compound & symmetry & case & theory & remark & result & experimental value \\
\hline
ThCr2Si2-type LaPd$_2$As$_2$ & - & - & r2SCAN & - & V$_{zz}$ at the La nucleus -1.72 ×10²¹ V/m²; η of the EFG at La 0.00; absolute value of eQV_zz/h at the lanthanum nucleus 8.57 MHz; max. NQR freq. (La) 1.84 MHz; V$_{zz}$ at the As nucleus 16.2 ×10²¹ V/m²; η of the EFG at As 0.00 & - \\
rhombohedral TiVO$_3$ & R-3, no. 148 & double counting: following, bands: r2scan, kelvin: 600, wavelength: 633 & r2SCAN+DMFT at 600 K with no U on the anions & - & α$_{DMFT}$(λ = 633 nm) 3.1 per μm & - \\
orthorhombic Zr$_3$NiO & Cmcm, no. 63 & under biaxial strain of +2% in the (001) plane, other dimensions fixed & LDA & - & N(E) within ~0.2 eV of E$_F$ 0.747 states/eV per atom & - \\
monoclinic Ca$_4$PtIn & C2/c, no. 15 & - & r2SCAN & - & interband contribution to ε$_2$ at 3 eV 3.4; interband contribution to ε$_2$ at 5 eV 4.1 & - \\
tetragonal Al$_4$NP$_2$Sb & P-4m2, no. 115 & - & PET-MAD-S 1.6 (machine-learned potential) & without LO-TO splitting & highest phonon wavenumber at q = 0 (without LO–TO splitting) 534 cm⁻¹ & - \\
TiReSeTe3 & P3m1 & - & HISS & - & calculated bandgap 0.0 eV & - \\
ZnSnAs$_2$ (101)/AgInS$_2$ (101), coincidence cell 2 & - & - & r2SCAN+rVV10 & - & separation work 0.80 J/m2; minimum film–substrate interatomic distance 2.33 angstrom & - \\
HfNb2C2 & R-3m & - & r2SCAN+rVV10 & - & magnetic moment 0.0 Bohr magnetons per atom & - \\
BaAgIn2Pb & I4mm & - & r2SCAN & - & number of 5p electrons per barium atom in filled states 6.0; E$_F$-referenced center of mass of the occupied Ba 5p partial DOS -14.18 eV; number of 4d electrons per silver atom in filled states 9.8; E$_F$-referenced center of mass of the occupied Ag 4d partial DOS -5.15 eV; number of 5s electrons per indium atom in filled states 1.4; E$_F$-referenced center of mass of the occupied In 5s partial DOS -5.08 eV & - \\
BaSr2Si3O9 & P-1 & at 600 K & r2SCAN & - & 50% thermal conductivity accumulation frequency 50 cm⁻¹; 90% thermal conductivity accumulation frequency 362 cm⁻¹ & - \\
perovskite potassium magnesium hydride & - & - & r2SCAN & - & energy separation ΔE to the next valence band 1.94 eV & - \\
rhombohedral Sc$_3$Hf$_4$TiN$_8$ & R-3m, no. 166 & - & r2SCAN & - & average QTAIM charge of Sc 1.78 e; average QTAIM charge of Hf 2.15 e; average QTAIM charge of Ti 1.75 e; average QTAIM charge of N -1.96 e & - \\
Rh2S3 & Pbcn & - & r2SCAN & - & G 87.2 GPa; Young's modulus 222 GPa; Poisson's ratio σ 0.27; theoretical density 6.37 g cm⁻³; bulk modulus 160 GPa; A$_U$ 0.27 & density 6.4 g/cm³ (298 K) \\
monoclinic LiCa$_6$Ni$_5$N$_6$ & P2/m, no. 10 & - & PBEsol & - & bulk modulus K 103 GPa & - \\
LaCuS2 & P21/c & holes & r2SCAN + spin-orbit coupling & - & S (600 K, doping 1e+18 cm⁻³) 580 μV/K; S (600 K, doping 1e+19 cm⁻³) 384 μV/K; S (600 K, doping 1e+20 cm⁻³) 203 μV/K; S (600 K, doping 1e+21 cm⁻³) 98 μV/K & - \\
monoclinic C$_2$H$_4$Sb$_4$ & P2$_1$/c, no. 14 & biaxial ε$_∥$ = +1%, (010) plane & optB88-vdW & - & N(E) within ~0.4 eV of E$_F$ 0.151 states/eV per atom & - \\
ZrC on GaN (000-1) & - & - & r2SCAN with HSE06 band edges & this method failed its lab check & n-type Schottky barrier 0.65 eV; p-type Schottky barrier 2.51 eV & - \\
monoclinic NbMo$_5$ (010) surface & C2/m, no. 12 & 4.5 Å thick & BEEF-vdW & - & N(E) within ~0.2 eV of E$_F$ 1.228 states/eV per atom & - \\
orthorhombic CaAg & Pnma, no. 62 & - & r2SCAN & - & average QTAIM atomic volume of Ca 16.3 Å³; average QTAIM atomic volume of Ag 37.2 Å³ & - \\
tetragonal BeZnSn$_2$As$_4$ & I-42m, no. 121 & holes in the valence band & r2SCAN + spin-orbit coupling & The undoped crystal's own electrons and holes change the coefficient by 10 μV/K or more up to 10¹⁸ per cm³ at 600 K and up to 10¹⁹ at 900 K, and the second set's often at heavier doping and lower temperature too. Those values, of which some even have their sign reversed, hang on the gap, and on giving electrons and holes the same relaxation time. r2SCAN usually makes a gap too narrow. HSE06 gives these bands a gap of 0.73 eV & S (900 K, doping 1e+18 cm⁻³) -94 μV/K; S (900 K, doping 1e+19 cm⁻³) 284 μV/K; S (900 K, doping 1e+20 cm⁻³) 234 μV/K; S (900 K, doping 1e+21 cm⁻³) 106 μV/K & - \\
inverse spinel magnesium orthostannate & Imma, no. 74 & - & a hybrid's calculation of manganese's light (HSE06 ΔSCF on r2SCAN+U's structure, scaled to measurement) & - & Mn²⁺ emission energy 2.457 eV & - \\
monoclinic K$_3$La(AsO$_4$)$_2$ & P2$_1$, no. 4 & - & r2SCAN & - & C$_{44}$ 23.8 GPa; C$_{55}$ 23.2 GPa; C$_{66}$ 18.0 GPa; C$_{15}$ 4.8 GPa; C$_{25}$ 2.0 GPa; C$_{35}$ 1.9 GPa & - \\
Ca2VWO6 & P21/c & - & r2SCAN+U and HSE06 & - & frequency ω of the strongest infrared-active mode 589 cm⁻¹; intensity of the strongest infrared line 1555 km/mol; sum of IR intensities 11065 km/mol; max. polar LO freq. 715 cm⁻¹ & - \\
orthorhombic Ag$_8$GeS$_6$ & Pmn2$_1$, no. 31 & - & r2SCAN shifted to the HSE06 gap & - & refractive index in the long-wavelength limit 2.77; high-frequency relative permittivity 7.70; n(589 nm) 2.91; double refraction at long wavelengths 0.011; birefringence (λ = 589 nm) 0.075; E$_{onset}$ (direct absorption, α = 1/μm) 1.26 eV & - \\
monoclinic Rb$_2$CaThO$_4$ & P2/m, no. 10 & - & HSE06 & - & calculated E$_g$^dir 4.69 eV; calculated SOC-corrected band gap 4.44 eV; calculated smallest direct gap including spin–orbit coupling (SOC) 4.59 eV & - \\
trigonal BaMnCr$_2$O$_8$ & P-3m1, no. 164 & - & r2SCAN+U & - & calculated E$_g$^dir 1.80 eV & - \\
chalcopyrite magnesium silicon diphosphide & - & under uniaxial strain of +2% in the [110] direction & PBEsol & doubtful & static ε$_r$ 12 & - \\
CrS2IO8 & C2/m & - & r2SCAN+U shifted to the HSE06 gap & - & refractive index in the long-wavelength limit 1.74; high-frequency relative permittivity 3.04; n(589 nm) 1.78; double refraction at long wavelengths 0.201; birefringence (λ = 589 nm) 0.230; V$_d$ 22 & - \\
monoclinic TlBiGeS$_3$ & P2$_1$/m, no. 11 & - & r2SCAN + spin-orbit coupling & - & valence-band spin splitting 0.00 meV; spin-splitting coefficient α$_{VB}$ 0.00 eV Å; conduction-electron spin splitting 0.00 meV; CB spin-splitting coefficient α 0.00 eV Å & - \\
TeAsBr & P3m1 & - & HSE06+D3(BJ) & - & E$_{form}$ -0.3 eV atom⁻¹ & - \\
Al (100)/NaF (100) & - & - & r2SCAN+rVV10 & this method failed a lab check: work of separation & separation work 0.307 J/m2 & - \\
rhombohedral monocalcium silicate (10-11) surface & R-3, no. 148 & - & r2SCAN & - & γ$_{surf}$ 1.1 J/m2 & - \\